Simulation summary

At the r²SCAN level, RuInF6 in R-3 shows a C15 of -0.9 GPa.
At the r²SCAN with spin–orbit coupling level, Ba2MgSbAs in Cmc21 (remark: The undoped crystal's own electrons and holes change the coefficient by 10 μV/K or more up to 10¹⁸ per cm³ at 900 K, and the second set's often at heavier doping and lower temperature too. Those values hang on the gap, and on giving electrons and holes the same relaxation time. r2SCAN usually makes a gap too narrow. HSE06 gives these bands a gap of 1.24 eV) shows a Seebeck coefficient S of the undoped material at 600 K of -255 μV K⁻¹ and a Seebeck coefficient S of the undoped material at 900 K of -231 μV K⁻¹.
According to r²SCAN, IrCuSiS4 in Imma (calculated at 300 K) has a 50% quantile of the κL-weighted phonon frequency distribution of 56 cm-1 and a 90% quantile of the κL-weighted phonon frequency distribution of 152 cm-1.
At the r²SCAN+rVV10 level, Na2AmCl6 in P42/mnm shows an E_form of -2.0 eV/atom.
According to r²SCAN, K3PO4 in Pnma has a static dielectric constant of 6. In the lab, it shows a static permittivity of 7.75 (298 K, at 2 MHz).
At the r²SCAN level, Pt6ThY in P4/mmm shows a real part of the dielectric constant at a wavelength of 633 nm of 33 and an imaginary permittivity ε″ at 633 nm of 25.
At the r²SCAN+rVV10 with HSE06 band edges level, the PtTe2/1L-BiOI junction (remark: this method failed a lab check: a barrier's change between two contacts, against spectra) shows a p-type Schottky barrier of 2.29 eV.
According to HSE, PtPd6Cu in Fm-3m has a frequency of the lowest Γ-point optical mode (negative values denote imaginary frequencies) of 96.56 cm-1.
According to PBEsol+DMFT, Co2Ge in P4/nmm has a max. long-lived d moment (PM state) of 0.430 μ_B and a max. d-shell μ_inst of 1.464 μ_B.
At the r²SCAN level, GaTlLi2Te4 in I-4 shows a static dielectric constant of 12.
At the r²SCAN level, CdSeO3 in Pnma (calculated at 600 K) shows a κL,a of 1.7 W/(m K), a κL along b of 2.1 W/(m K) and a κph ∥ c of 2.3 W/(m K).
According to r²SCAN, Y3AlC3 in Pmma has an electron-phonon interaction constant λel-ph of 0.34, a proportion of the total e-ph coupling strength λ carried by the three lowest-lying branches of 14 %, a SC transition temperature (Tc) of 0.12 K, an anisotropic Tc of 0.18 K, a McMillan superconducting critical temperature of 0.15 K and a critical temperature Tc estimated with the Allen–Dynes equation of 0.15 K.
At the r²SCAN level, CuYS2 in P212121 shows a temperature derivative of thermal pressure in the a direction at room temperature of 2.6 MPa/K, a compressive thermal stress along b per unit temperature rise in a fixed cell at room temperature of 4.0 MPa/K and a compressive thermal stress along c per unit temperature rise in a fixed cell at room temperature of 3.8 MPa/K.
According to MS1, Cu2Au4Sc2B in I4/mmm (remark: doubtful: it includes the strain energy of another functional's geometry) has an E_form of -0.3 eV/atom.
According to r²SCAN, Pd7Te4 in P21212 has a nearest-neighbour bond length d(Pd–Te) of 2.57 Å.
At the r²SCAN level, ZnRuHf2 in P4/mmm shows a V/N of 17 A^3/atom.
According to r²SCAN, AlRuCoV in F-43m has a real part of the dielectric constant at a wavelength of 633 nm of 30 and an imaginary permittivity ε″ at 633 nm of 26.
According to HSE, CoGeSe in P21 has a calculated min. direct gap of 0.87 eV and a calculated band gap including spin-orbit coupling of 0.81 eV.
According to r²SCAN, double perovskite WMgGdNaO6 has an electron effective mass along b of 2.0 m_e, a CB effective mass me* at 6° from the a* direction of 3.4 m_e and an electron effective mass in a direction tilted 6 degrees from the c axis of 9.6 m_e.
At the r²SCAN level, Cr2P in P-62m shows a C11 of 239 GPa, a C12 of 67.9 GPa, a C13 of 47.0 GPa, a C33 of 170 GPa and a C44 of 71.1 GPa.
At the r²SCAN level, K2ZrN6H12 in R-3c shows an E_form of -0.5 eV/atom.
At the r²SCAN level, Pu2HgCuO8 in Pm shows a nearest-neighbour bond length d(Pu–O) of 1.84 Å, a nearest-neighbour bond length d(Cu–O) of 1.88 Å and a nearest-neighbour bond length d(Hg–O) of 2.01 Å.
At the r²SCAN level, GaAgO2 in R3m shows a pressure derivative of the band gap of 16.9 meV/GPa, a calculated hydrostatic deformation potential of the gap (dE_g/dlnV) of -2.65 eV, a calculated direct band gap deformation potential ∂Eg,dir/∂ln V of -4.43 eV and a bulk modulus of elasticity of 156 GPa. In the lab, GaAgO2 (delafossite, R-3m) shows a bulk modulus of 172 GPa (powder, high-pressure X-ray diffraction).
According to r²SCAN, TiNpCuS4 in Imma has a convex hull distance ΔE_hull of 89 meV/atom, an E_coh of 4.97 eV/atom, a density ρ of 5.47 g/cm^3 and a formation energy E_f calculated with spin–orbit coupling (SOC) of -1.404 eV/atom.
At the PET-MAD-S 1.6 (machine-learned potential) level, SnGe8Pb3 in Pmm2 shows a frequency of the lowest Γ-point optical mode (negative values denote imaginary frequencies) of 15.15 cm-1.
At the r²SCAN+rVV10 level, a self-trapped hole polaron in InBiS3 in P21/m (remark: no self-trapped carrier was found) shows an energy gain of the trapped state over the delocalized state of 0.00 eV.
According to r²SCAN, PtSr3O4 in I4/mmm (remark: doubtful) has a directional harmonic mean hole mass ⟨1/mh*⟩⁻¹ of 2.273 m_e.
At the r²SCAN+rVV10 level, PdAgRbCl6 in P312 shows a valence-band hole effective mass within the ab plane of 19 m_e and an effective mass of holes in the c direction of 24 m_e.
At the r²SCAN+rVV10 level, B3ON2F in P21 shows a calculated VBM–CBM gap of 5.3 eV.
According to r²SCAN+U, Ag2NiMnO4 in P2/m has a μ_0M_s of 0.00 T and an energy gain of the FM state over the most stable alternative spin configuration of -24 meV per magnetic atom.
At the DD-RSH-CAM level, Nb substituting for Hf (Nb(Hf)) in Hf2Ba3O7 in I4/mmm shows an ε(+/0) − Ev of 4.33 eV, an Ec − ε(+/0) of 2.07 eV, an ε(0/−) − Ev of 5.23 eV, an Ec − ε(0/−) of 1.18 eV, an ε(−/2−) − Ev of 5.79 eV and an Ec − ε(−/2−) of 0.62 eV.
According to HSE, Tc2Nd5O12 in C2/m (remark: 4f levels left out) has a calculated min. direct gap of 1.24 eV.